First-principles data

A Fe substitutional on Zr (Fe_Zr) in orthorhombic perovskite lead zirconate [Pbam, No. 55] was studied in HSE06, where its double acceptor level (2-/-) above E_v equals 2.48 eV and its double acceptor level (2-/-) below E_c equals 1.41 eV.
Within r2SCAN+rVV10 with HSE06 band edges, the trigonal GeO2 (10-10)/Zr3GeO8 (101) heterojunction is found to have a valence band offset (GeO2 relative to Zr3GeO8) of -0.60 eV and a conduction band offset (GeO2 relative to Zr3GeO8) of -0.88 eV.
MnCo5Al6 [Cmmm] was studied in r²SCAN, where its elastic stiffness constant C44 equals 150 GPa, its elastic stiffness constant C55 equals 153 GPa and its elastic stiffness constant C66 equals 61.9 GPa.
Sn2Ge2SSe3 [R3m, No. 160] was studied in r²SCAN, where its heat of formation equals -0.3 eV/atom.
Within r²SCAN, La3NiPd2 [P2_1/m, No. 11] is found to have an unscreened plasma energy of the conduction electrons of 3.09 eV, a minimum Drude plasma frequency over polarization directions of 2.54 eV, an energy of the lowest plasmon mode of 10.58 eV, a Q_LSP (−ε′/ε″) at 633 nm of 0.16, a solar absorptance of an opaque sample of 43 % and a visible light transmission (VLT) through a 10 nm film of 28 %.
Experimentally, CuAsSe (Pbcn) has a volume of 21.29 Å³/atom (diffraction). CuAsSe [P21/m] was studied in PBEsol, where its cell volume per atom equals 17 Å³/atom.
Y2Au2Al3 [C2/m, No. 12] was studied in r²SCAN, where its elastic stiffness constant C46 equals -4.1 GPa.
NiGa2CrO6 [C2/c, No. 15] was studied in r2SCAN+U, where its mean Ni on-site force constant equals 216 N/m, its mean Ga on-site force constant equals 340 N/m, its mean Cr on-site force constant equals 386 N/m and its mean O on-site force constant equals 240 N/m.
A (010) slab of lithium hydrogen selenite (LiHSeO3) [P2_12_12_1, No. 19] (terminated by O over O and LiH) was studied in r²SCAN, where its occupied surface-state level above the bulk VBM equals 0.10 eV and its mean in-plane tensile surface stress equals 0.2 N/m.
An In substitutional on Cd (In_Cd) in CdAl4Sb4S [R3m, No. 160] was studied in r2SCAN+rVV10 with HSE06 band edges, where its number of unpaired spins in charge state +1 equals 0.00, its number of unpaired spins in charge state 0 equals 1 and its number of unpaired spins in charge state -1 equals 0.00.
Nb2MoSe [P4/nmm, No. 129] was studied in r²SCAN, where its cell volume per atom equals 19 Å³/atom.
Measurements on K3SbS4 (Cmc21) find a highest zone-centre phonon of 390 cm⁻¹ (powder, Raman). Within B3LYP, potassium thioantimonate (K3SbS4) [Cmc2_1, No. 36] (remark: without LO-TO splitting) is found to have a highest-frequency Γ mode without LO–TO splitting of 370 cm⁻¹.
As measured, AlSb (F-43m) has a thermal conductivity of 60 W/(m K) (298 K, undoped). cubic aluminum antimonide was studied in PET-OMat-S (machine-learned potential), where its average κ_L at 300 K equals 37.62 W/(m·K) and its Tr(κ_L)/3 at 300 K with zero isotopic mass variance equals 38.64 W/(m·K).
Within r²SCAN, Ti3Cu2Al [Fd-3m, No. 227] is found to have a largest local moment of 0.69 Bohr magnetons, a volume magnetization μ_0M of 0.38 T, a Fermi-level spin polarization magnitude of 47 % and an energy gain of the FM state over the most stable alternative spin configuration of 13.5 meV per magnetic atom.
Within r2SCAN + SOC, holes in Ba3SiO [Imma] (remark: The undoped crystal's own electrons and holes change the coefficient by 10 μV/K or more up to 10¹⁸ per cm³ at 300 K, up to 10¹⁹ at 600 K and up to 10²⁰ at 900 K, and the second set's often at heavier doping and lower temperature too. Those values hang on the gap, and on giving electrons and holes the same relaxation time. r2SCAN usually makes a gap too narrow. HSE06 gives these bands a gap of 0.34 eV) is found to have a Seebeck coefficient (1e+18 cm⁻³ doping, 900 K) of 4 μV K⁻¹, a Seebeck coefficient (1e+19 cm⁻³ doping, 900 K) of 67 μV K⁻¹, a Seebeck coefficient (1e+20 cm⁻³ doping, 900 K) of 232 μV K⁻¹ and a Seebeck coefficient (1e+21 cm⁻³ doping, 900 K) of 136 μV K⁻¹.
Within r²SCAN, Al4W5ReN12 [Amm2] is found to have a D_calc of 10.72 g/cm³, an energy relative to the most stable decomposition products of 47 meV per atom, an E_coh per atom of 6.29 eV/atom and a density of states at the Fermi level of 0.19 per eV per atom.
Within r2SCAN+rVV10, K(NH3)2Cl [C2/c, No. 15] is found to have a principal component of the electric field gradient at the potassium site of 0.47 ×10²¹ V/m², a K quadrupolar asymmetry parameter η_Q of 0.60, an abs(C_Q) for K of 0.687 MHz, a highest K NQR frequency of 0.363 MHz, a principal component of the electric field gradient at the nitrogen site of -7.52 ×10²¹ V/m² and a N quadrupolar asymmetry parameter η_Q of 0.14.
Within r²SCAN, Co3Ni7 [Amm2, No. 38] is found to have a NN Co–Co separation of 2.43 Å, a closest Co–Ni contact distance of 2.43 Å and a NN Ni–Ni separation of 2.44 Å.
An Al substitutional on Zn (Al_Zn) in Cu2ZnSiTe3S [Cm, No. 8] was studied in r2SCAN with HSE06 band edges, where its donor level (0/+) above E_v equals 1.08 eV and its donor level (0/+) below E_c equals 0.02 eV.
Within HSE06, Cu2GaSe3 [Cc, No. 9] is found to have a calculated bandgap of 0.0 eV.
Within r2SCAN + SOC, Sc2FeCu [P4/mmm, No. 123] is found to have an orbital moment μ_L of Fe for spins parallel to the c axis of 0.044 Bohr magnetons and an orbital magnetic moment of iron with spins along the a axis of 0.055 Bohr magnetons.
Within r²SCAN, CuSn [Cmcm] is found to have a 3d orbital population per Cu atom (occupied states) of 9.7, a Cu 3d-band center vs. E_F (occupied states) of -3.54 eV, a 5s orbital population per Sn atom (occupied states) of 1.6, a Sn 5s-band center vs. E_F (occupied states) of -7.10 eV, a 5p orbital population per Sn atom (occupied states) of 2.7 and a Sn 5p-band center vs. E_F (occupied states) of -3.61 eV.
Within r²SCAN, a F interstitial defect (F_i) in zinc-tin-oxygen glass (20 at.% Zn, 20 at.% Sn and 60 at.% O) (mean across sites) (remark: the same calculation in HSE06 failed its lab check; a learned potential made the glass) is found to have an acceptor level (-/0) above E_v of 0.25 eV.
Within r2SCAN+rVV10 with HSE06 band edges, the SrZn2P2 (10-11)/BaO (100) heterojunction is found to have a valence band offset (SrZn2P2 relative to BaO) of 2.41 eV and a conduction band offset (SrZn2P2 relative to BaO) of 0.632 eV.